Computed values

BaTiSi₃O₉ (P-6c2) by DFT (r2SCAN) => bulk modulus B0 120 GPa; vs experimental value: bulk modulus 117.9 GPa (benitoite, low-pressure hexagonal, single crystal, single-crystal X-ray diffraction compression)
Rb2Al2Sb2O7 (P-3m1) by r2SCAN+rVV10 => bulk modulus B0 54 GPa
AlSb (F-43m) by revPBE+D3 => bulk modulus B0 57 GPa; vs experimental value: bulk modulus 59.3 GPa (single crystal, 300 K)
TaNb₈ (I4/mmm) by DFT (r2SCAN) => bulk modulus B0 178 GPa
Cu2AlInO4 (R-3m), on the lattice of Cu2InGaO4 by DFT-PBEsol => bulk modulus B0 128 GPa
Y2MgAl (P4/mmm) by DFT (r2SCAN) => bulk modulus B0 56 GPa
Ag8Se (Cmmm) by DFT (r2SCAN) => bulk modulus B0 87 GPa
AgW3 (Fm-3m) by EAM (force field) (remark: doubtful: the cell is unstable against strain in DFT) => bulk modulus B0 283 GPa
AgBi₂TaO₆ (P2₁/c) by DFT (r2SCAN) => bulk modulus B0 76 GPa
ordered As₂Te₁.₅Se₁.₅ (R3m) by r2SCAN+D4 => bulk modulus B0 34 GPa
GdSi (Pnma) by DFT (r2SCAN) => bulk modulus B0 89 GPa
zircon-type ZrSiO₄ by RPBE => bulk modulus B0 189 GPa; vs experimental value: bulk modulus 223.9 GPa (zircon, 298 K, adiabatic)